DFT results

crystal, space group, system, method, valence band maximum below the vacuum level [eV], experiment
Ga3N2P(10-10) surface, "P31m, no. 157", thickness t = 5.1 Å, PBEsol, 5.65, -
kotoite-type cobalt orthoborate(001) surface, -, "terminated by Co over 2 O, from the bulk band edges", r2SCAN+U, 5.73, -
CsPbI3 (cesium lead iodide), "Cmcm, no. 63", "(110) slab, thickness t = 9.0 Å", r2SCAN, 5.86, "CsPbI3 (orthorhombic perovskite, Pnma): surface ionisation energy 6.25 eV (film, UPS with fitted band onset)"
ordered AlAs0.5P0.5(100) surface, "P-4m2, no. 115", "terminated by AlAs over AlP, from the bulk band edges", r2SCAN, 5.78, -